Measured properties

formula	unit cell volume (measured)
CoSb3 (skutterudite (CoAs3 type), Im-3, Z = 8, synchrotron powder XRD)	738 Å³, or 23.06 Å³ per atom
NaNdS2O8 (P-1, Z = 2, diffraction)	312.1 Å³, or 13.00 Å³ per atom
ZnCd(SeCN)4 (tetragonal, I-4, 28 atoms per cell, single crystal)	594.6 Å³, or 21.24 Å³ per atom
CdH4C4O6 (R-3, hexagonal axes, Z = 9, 291 K, diffraction)	1790 Å³, or 13.26 Å³ per atom
PH15C6N2O3 (P212121, 108 atoms per cell, 293 K, diffraction)	928.3 Å³, or 8.60 Å³ per atom
LaAs (Fm-3m, 8 atoms per cell)	234.5 Å³, or 29.32 Å³ per atom
Sr3Al2Si2 (Immm, 14 atoms per cell, diffraction)	372.9 Å³, or 26.64 Å³ per atom
BaMnO3 (R-3m, hexagonal axes, Z = 9, diffraction)	582 Å³, or 12.93 Å³ per atom
YbO (Fm-3m, Z = 4, powder)	116 Å³, or 14.50 Å³ per atom
CsBr (CsCl type, Pm-3m, Z = 1)	78.95 Å³, or 39.48 Å³ per atom
C7H6ClNO5 (P21, Z = 2, 120 K, diffraction)	416 Å³, or 10.40 Å³ per atom
C2O3F6 (P-1, 22 atoms per cell, diffraction)	280 Å³, or 12.73 Å³ per atom
CdH10C4S2N6O (P2/c, Z = 2, 294 K, diffraction)	572.8 Å³, or 11.93 Å³ per atom
Co2NbSn (Fm-3m, 16 atoms per cell)	232.8 Å³, or 14.55 Å³ per atom
YbCuAl (ZrNiAl type, P-62m, Z = 3)	165.6 Å³, or 18.40 Å³ per atom
YRh2Ge2 (CeAl2Ga2 type, I4/mmm, Z = 2)	171.8 Å³, or 17.18 Å³ per atom
PuB2 (C32 (AlB2 type), P6/mmm, 3 atoms per cell)	34.72 Å³, or 11.57 Å³ per atom
K2TiBr6 (K2PtCl6 type, Fm-3m, 36 atoms per cell, X-ray powder diffraction)	1128 Å³, or 31.34 Å³ per atom
SmAlO3 (high-temperature, LaAlO3 type, R-3c, 30 atoms per cell, high-temperature phase, hexagonal axes)	320.9 Å³, or 10.70 Å³ per atom
AgBiSr (BeZrSi type, P63/mmc, Z = 2)	174.6 Å³, or 29.10 Å³ per atom
FeH7SO8 (P-1, Z = 4, 296 K, diffraction)	680 Å³, or 10.00 Å³ per atom
UOS (tetragonal, P4/nmm, 6 atoms per cell)	98.5 Å³, or 16.42 Å³ per atom
ScPtSn (P-62c, 18 atoms per cell, polycrystal, X-ray diffraction)	344.2 Å³, or 19.12 Å³ per atom
CdH6C2 (P21/c, 36 atoms per cell, 150 K, diffraction)	401.6 Å³, or 11.16 Å³ per atom
CaAl2Si2 (P-3m1, 5 atoms per cell, diffraction)	105.5 Å³, or 21.11 Å³ per atom
InHg7S6Cl5 (P-1, 38 atoms per cell, 293 K, diffraction)	950.7 Å³, or 25.02 Å³ per atom
AlNi (Pm-3m, 2 atoms per cell, diffraction)	23.91 Å³, or 11.96 Å³ per atom
SiMg2 (cubic, Fm-3m, 12 atoms per cell)	262.5 Å³, or 21.88 Å³ per atom
C5H4BO3N2F3 (Pca21, Z = 4, 173 K, diffraction)	809.3 Å³, or 11.24 Å³ per atom
CsLu7Se11 (Cmce, 152 atoms per cell, 293 K, diffraction)	4285 Å³, or 28.19 Å³ per atom
V (Im-3m, 2 atoms per cell, polycrystal, X-ray diffraction)	27.79 Å³, or 13.90 Å³ per atom
Ni (hexagonal, P63/mmc, 2 atoms per cell, condensed from nickel vapour)	22.14 Å³, or 11.07 Å³ per atom